Computed values

LaRu2SiAs (I4mm) (-1% biaxial strain in the (001) plane) was studied in PBEsol+DMFT, where its Sommerfeld constant equals 5.205 mJ/(mol K²). intermetallic PdCo2AuIn6 (Pm) was studied in PBEsol+DMFT, where its Sommerfeld constant equals 15.23 mJ/(mol K²). Ni2Si (Fm-3m) was studied in PBEsol+DMFT, where its Sommerfeld constant equals 6.774 mJ/(mol K²). intermetallic Hf3Pt2NiAl3 (P-62m) (+0.8% [0001] uniaxial strain) was studied in PBEsol+DMFT, where its Sommerfeld constant equals 5.121 mJ/(mol K²). Within PBEsol+DMFT, the chromium tantalum niobium boride CrTa4NbB6 (P2/m) is found to have a Sommerfeld constant of 9.50 mJ/(mol K²). CuAu-type NbIr (+2% [001] uniaxial strain) was studied in PBEsol+DMFT, where its Sommerfeld constant equals 4.404 mJ/(mol K²). As measured, FeGe (P213) has a Sommerfeld coefficient of 10.6 mJ/(mol K²) (at low temperatures, from the heat capacity, on single crystals). Within PBEsol+DMFT, B35 iron germanide (FeGe) (+2.4% [11-20] uniaxial strain) is found to have a Sommerfeld constant of 35.64 mJ/(mol K²). Within PBEsol+DMFT, MnFe3Al2 (Cmmm) (at 6 GPa) is found to have a Sommerfeld constant of 66.78 mJ/(mol K²). ZrMoSe3Te (P3m1) (-1% biaxial strain parallel to (0001)) was studied in PBEsol+DMFT, where its Sommerfeld constant equals 5.412 mJ/(mol K²). intermetallic Hf4RhZn (P4/mmm) was studied in PBEsol+DMFT, where its Sommerfeld constant equals 8.748 mJ/(mol K²). Within PBEsol+DMFT, HfTi2 (P-6m2) is found to have a Sommerfeld constant of 8.676 mJ/(mol K²). Within PBEsol+DMFT, the (110) intermetallic Ir2Co3 surface (I4/mmm) (5.6 Å thick) is found to have a Sommerfeld constant of 82.70 mJ/(mol K²). Within PBEsol+DMFT, intermetallic WMoPt2 (I4/mmm) (lattice parameters set to WMoRh2 values) is found to have a Sommerfeld constant of 8.640 mJ/(mol K²). Within PBEsol+DMFT, Ni2PdSi2 (P4/mbm) is found to have a Sommerfeld constant of 2.045 mJ/(mol K²). intermetallic W2Au10Zn3Pd (Amm2) (-1% biaxial strain parallel to (001)) was studied in PBEsol+DMFT, where its Sommerfeld constant equals 16.21 mJ/(mol K²). In experiments on unstrained Co (P63/mmc), the Sommerfeld coefficient is 4.75 mJ/(mol K²) (low-temperature specific heat). epsilon-cobalt (Co) (P4132) (-3.6% biaxial strain parallel to (001)) was studied in PBEsol+DMFT, where its Sommerfeld constant equals 15.23 mJ/(mol K²). Hf3TiC2N2 (P4/mmm) was studied in PBEsol+DMFT, where its Sommerfeld constant equals 4.968 mJ/(mol K²). Ti3Se4 (C2/m) (+3.6% shear strain between [010] and [001]) was studied in PBEsol+DMFT, where its Sommerfeld constant equals 24.052 mJ/(mol K²). Within PBEsol+DMFT, NiAsO4 (I41md) is found to have a Sommerfeld constant of 24.108 mJ/(mol K²). the nickel cobalt sulfide NiCoS2 (P-4m2) ([100] axis strained by +1.5%, remaining dimensions unchanged) was studied in PBEsol+DMFT, where its Sommerfeld constant equals 15.352 mJ/(mol K²). C10H8Br2F2Sb2Pd (P-1) was studied in PBEsol+DMFT, where its Sommerfeld constant equals 16.15 mJ/(mol K²). CoCuAl4 (C2/m) was studied in PBEsol+DMFT, where its Sommerfeld constant equals 4.962 mJ/(mol K²). Within PBEsol+DMFT, CaCo3B (Pm-3m) is found to have a Sommerfeld constant of 75.35 mJ/(mol K²). the (010) intermetallic MgRuGa2 surface (P21/c) (11.1 Å thick) was studied in PBEsol+DMFT, where its Sommerfeld constant equals 7.456 mJ/(mol K²).